Calculated properties

SC16 gallium(III) arsenide / PET-OMat-S (machine-learned potential) / lowest q = 0 optical phonon frequency ν_opt (minus sign if imaginary) 61.92 cm⁻¹
WAg3 in I4/mmm / SevenNet-l3i5 (machine-learned potential) / lowest q = 0 optical phonon frequency ν_opt (minus sign if imaginary) 76.56 cm⁻¹
NbP in I41md, at 6 GPa / PET-OMAD-S+D3(BJ) (machine-learned potential) / lowest q = 0 optical phonon frequency ν_opt (minus sign if imaginary) 187.2 cm⁻¹
Ta4CBr in P4mm / MACE-MPA-0 (machine-learned potential) / lowest q = 0 optical phonon frequency ν_opt (minus sign if imaginary) 38.81 cm⁻¹
IrCuAl2 in P4/mmm / PBEsol / lowest q = 0 optical phonon frequency ν_opt (minus sign if imaginary) 55.10 cm⁻¹
hexagonal niobium diboride, +2% axial strain in the [11-20] direction / r²SCAN / lowest q = 0 optical phonon frequency ν_opt (minus sign if imaginary) 402.4 cm⁻¹ / electron-phonon coupling constant λ 0.775 / average distance an electron travels between collisions at 300 K 6.873 nm [expt.: unstrained NbB2 (P6/mmm): electron–phonon coupling constant = 0.36 (polycrystal, by McMillan's formula, McMillan formula from calorimetric Tc and Debye temperature)]
beta-magnesium silicide, -0.75% biaxial strain parallel to (001) / r²SCAN / lowest q = 0 optical phonon frequency ν_opt (minus sign if imaginary) 264.2 cm⁻¹
hexagonal LaCl3 in P63/m, -1.5% biaxial strain in the (0001) plane / PBEsol / lowest q = 0 optical phonon frequency ν_opt (minus sign if imaginary) 83.36 cm⁻¹ / mean κ_lat (T = 300 K) 2.605 W m-1 K-1 / basal-plane (⊥ c) lattice thermal conductivity at T = 300 K 2.119 W m-1 K-1 / phonon thermal conductivity along the c-axis at 300 K 3.576 W m-1 K-1 / Tr(κL)/3 at 300 K with zero isotopic mass variance 2.627 W m-1 K-1
NbRuPtCu in P4mm / PET-MAD-S 1.6 (machine-learned potential) / lowest q = 0 optical phonon frequency ν_opt (minus sign if imaginary) 109.4 cm⁻¹
rhombohedral barium titanium oxide, -1.5% axial strain in the [0001] direction / PBEsol / lowest q = 0 optical phonon frequency ν_opt (minus sign if imaginary) 152.8 cm⁻¹
Ga2AlP2Sb in P3m1 / LDA / lowest q = 0 optical phonon frequency ν_opt (minus sign if imaginary) 50.11 cm⁻¹
CsK2P in Fm-3m / WC / lowest q = 0 optical phonon frequency ν_opt (minus sign if imaginary) 66.20 cm⁻¹
RuTaAl2 in I4/mmm / PET-OMAD-S (machine-learned potential) / lowest q = 0 optical phonon frequency ν_opt (minus sign if imaginary) 114.9 cm⁻¹
gallium(III) nitride, +2% biaxial strain parallel to (0001) / r²SCAN / lowest q = 0 optical phonon frequency ν_opt (minus sign if imaginary) 144.5 cm⁻¹
fluorite-type titanium dihydride / MACE-MPA-0 (machine-learned potential) / lowest q = 0 optical phonon frequency ν_opt (minus sign if imaginary) 1049 cm⁻¹
marcasite-type iron diselenide / PBEsol / lowest q = 0 optical phonon frequency ν_opt (minus sign if imaginary) 149.4 cm⁻¹ / mean κ_lat (T = 300 K) 30.35 W m-1 K-1 / Tr(κL)/3 at 300 K with zero isotopic mass variance 36.08 W m-1 K-1 [expt.: thermal conductivity = 7.96 W/(m K) (polycrystal, 99.7% dense, 300 K, less the electrons' part, laser flash)]